Hf$_2$TcIr (#225) by r2SCAN => formation energy per atom -0.93 eV per atom
VNi6Cu (P-6m2) by r2SCAN => formation energy per atom -0.04 eV per atom
TaTi$_3$CN (#8) by PET-OMat-S (machine-learned potential) => formation energy per atom -0.93 eV per atom
YSbO$_3$ (#62) by r2SCAN => formation energy per atom -2.57 eV per atom
InAl$_2$P$_2$Sb (#44) by HSE06 => formation energy per atom -0.43 eV per atom
TlPbGaH$_6$ (#156) by PET-MAD-S 1.6 (machine-learned potential) => formation energy per atom 0.34 eV per atom
BaGa$_2$GeS$_6$ (BGGS) (#1) by r2SCAN+rVV10 => formation energy per atom -1.13 eV per atom
NbPtSe$_3$Te (#156) by r2SCAN+D3(BJ) => formation energy per atom -0.57 eV per atom
CaLaTeSe (#123), periodic 1/1 multilayer by r2SCAN => formation energy per atom -1.99 eV per atom
AgCd$_2$GaSe$_4$ (#6) by r2SCAN+rVV10 => formation energy per atom -0.54 eV per atom
Nb2Cr4Si3C3 (C2/c) by r2SCAN => formation energy per atom -0.28 eV per atom
Mn$_5$Co$_8$Ga$_3$ (#166) by r2SCAN => formation energy per atom -0.20 eV per atom
scheelite yttrium lithium fluoride by vdW-DF3-opt2 => formation energy per atom -3.94 eV per atom
Sc$_5$Rh$_4$Au (#123) by r2SCAN => formation energy per atom -1.02 eV per atom
K$_3$ScH$_2$F$_4$ (#12) by PET-MAD-S 1.6 (machine-learned potential) => formation energy per atom -2.52 eV per atom
C54 titanium disilicide by r2SCAN => formation energy per atom -0.52 eV per atom [observed: formation enthalpy -160 kJ/mol (mass spectrometry)]
BaGa2SiS6 (P1) by r2SCANh => formation energy per atom -1.26 eV per atom
LaMgCrSnO$_6$ (#7) by r2SCAN+U => formation energy per atom -2.69 eV per atom
In5GaSe8 (I-4) by OFR2 (remark: doubtful: it includes the strain energy of another functional's geometry) => formation energy per atom -0.53 eV per atom
C$_2$H$_{18}$N$_{18}$ (#2) by r2SCAN+rVV10 => formation energy per atom 0.01 eV per atom
CaMnFeC$_2$ (#119) by r2SCAN => formation energy per atom -0.01 eV per atom
BaPd$_5$Ga$_2$ (#71) by r2SCAN => formation energy per atom -0.65 eV per atom
Y$_2$Mg$_3$Cu$_9$ (#21) by r2SCAN => formation energy per atom -0.14 eV per atom
double perovskite barium zinc tungstate by PBEsol => formation energy per atom -2.52 eV per atom